Computed values

| crystal | space group | case | theory | remark | result | lab value |
|---|---|---|---|---|---|---|
| SrPt2In2 | C2/m | - | r2SCAN | - | incompressibility 74 GPa | - |
| SrNi9P5 | P63/mmc | - | r2SCAN | - | nearest-neighbour bond length d(Ni–P) 2.13 Å; nearest-neighbour bond length d(Sr–P) 3.30 Å | - |
| Ba1 Ge1 Pb1 S4 | P2$_1$/m | - | r2SCAN+rVV10 | - | calculated direct gap E$_g$^dir 2.65 eV; calculated band gap in the presence of spin-orbit coupling 2.47 eV | - |
| Ag1 B1 O4 Si1 | I-4 | - | HSE06 | - | calculated E$_g$ 4.5 eV | - |
| CsRb3Cu2As2 | Pm | - | r2SCAN+rVV10 | - | electron effective mass m$_e$* along the b direction 0.30 m_e; effective electron mass at 2° to the a* axis 0.44 m_e; electron effective mass m$_e$* at 2° from c 0.50 m_e | - |
| Ga2 Ge1 N4 Zn1 | I-42m | under biaxial strain of +3% in the (001) plane | HSE06 | - | calculated E$_g$ 2.7 eV | unstrained Ga2 Ge1 N4 Zn1 (alloy, P63mc): band gap 3.02 eV |
| Ga0.867As0.133P | F-43m | random alloy | HSE06 | The cell didn't keep the structure that is given, since it was strained by 5%, so its values are those of a distorted form | calculated E$_g$ 0.9 eV | - |
| Ba2 Ga6 Ir1 Rh1 | C2/m | - | r2SCAN | - | C44 69.5 GPa; C55 54.2 GPa; C66 58.1 GPa; C15 23.3 GPa; C25 -27.3 GPa; C35 2.7 GPa | - |
| amorphous HfSiON (28 at.% Hf, 8.4 at.% Si, 45.2 at.% O and 18.4 at.% N) | - | - | r2SCAN+rVV10 | a learned potential made the glass | mass density ρ$_m$ 8.34 g cm⁻³ | - |
| Rb2CuAuCl2Br4 | I4/mmm | (100) surface, 7.4 Å film | HSE06 | - | surface electron affinity 5.1 eV | - |
| ordered Mg$_{0.2}$Hg$_{0.8}$S | P3m1 | -3% strain along [1-100], no Poisson relaxation | HSE06 | - | calculated minimum direct energy gap 0.722 eV | - |
| KTmGeCl6 | P312 | - | r2SCAN+rVV10 | - | E(VB) − E(VB−1) 1.22 eV | - |
| C$_6$H$_4$Br$_2$O$_2$S | Pc | under biaxial strain of +2% in the (001) plane | HSE06+D3(BJ) | - | calculated E$_g$ 4.1 eV | - |
| Cu1 S2 Sc1 Se1 Sn1 | Cmcm | (010) facet, outermost layer Sn, subsurface 2 S | r2SCAN | - | surface energy per unit area 0.2 J m-2 | - |
| Ag1 Ga1 Te3 Zn1 | I-42d | - | derived from HSE06, and from the study of doping limits (r2SCAN, against HSE06's band edges) | - | energy difference between the n-type and p-type doping limits 0.68 eV | - |
| Pr1 Re4 Si2 | Cmmm | - | r2SCAN | - | V/N 17 Å3/atom | - |
| hexagonal WC | P-6m2 | - | rev-vdW-DF2 | - | formation energy per atom -0.2 eV atom⁻¹ | formation enthalpy -41 kJ/mol (simple hexagonal metal sublattice, 298 K) |
| NbRh$_3$(111)/LaZn$_5$(0001) junction | - | - | r2SCAN+rVV10 | - | work of interfacial separation 4.27 J m-2; shortest nearest-neighbour distance across the interface 2.57 Å; ΔΦ (NbRh$_3$ relative to LaZn$_5$) 0.40 eV | - |
| Mn1 Ni2 Zn1 | I4/mmm | (100) facet, 7.5 Å thick layer | HLE17 | - | net magnetization 1.2 μB/atom | - |
| K2NaAcCl6 | P21/c | - | r2SCAN+rVV10 | - | E$_{hull}$ 71 meV/atom; energy of cohesion 3.95 eV atom⁻¹; crystallographic density D$_x$ 2.99 g cm⁻³; formation energy E$_f$ calculated with spin–orbit coupling (SOC) -2.479 eV atom⁻¹ | - |
| C18H24CdN10O6 | P-1 | holes | r2SCAN with spin–orbit coupling | The holes are so heavy that they may hop rather than move in bands, which the calculation assumes | highest power factor normalised by the relaxation time at 300 K 3.6 ×10¹⁰ W/(m K² s); highest power factor normalised by the relaxation time at 900 K 3.5 ×10¹⁰ W/(m K² s) | - |
| monoclinic wolframite scandium niobate | - | Sc vacancy | HSE06 | further charges may be stable | charge-state transition level (2+/+) referenced to the VBM 1.56 eV; charge-state transition level (2+/+) under the CBM 3.65 eV; charge-state transition level (+/3-) referenced to the VBM 1.69 eV; charge-state transition level (+/3-) under the CBM 3.52 eV | - |
| γ-triphosphorus pentanitride | Imm2 | at a temperature of 300 K | r2SCAN | - | lattice thermal conductivity 88 W/(m K); isotope-pure lattice thermal conductivity (LTC) 88 W/(m K); lattice thermal conductivity of a polycrystal with 100 nm grains 42 W/(m K); thermal diffusivity α (lattice only) 39 mm²/s; heat capacity at constant volume (C$_v$) 2.25 MJ/(m³ K); heat-capacity-weighted relative anharmonic linewidth (% of phonon frequency) 0.46 | - |
| ZnO/Cd$_{0.25}$Zn$_{0.75}$O heterostructure, (0001) orientation, at the in-plane lattice constant of In$_{0.25}$Ga$_{0.75}$N | - | - | HSE06 with spin–orbit coupling | this method failed a lab check: barrier for holes | VBO (ZnO relative to Cd$_{0.25}$Zn$_{0.75}$O) -0.0932 eV | - |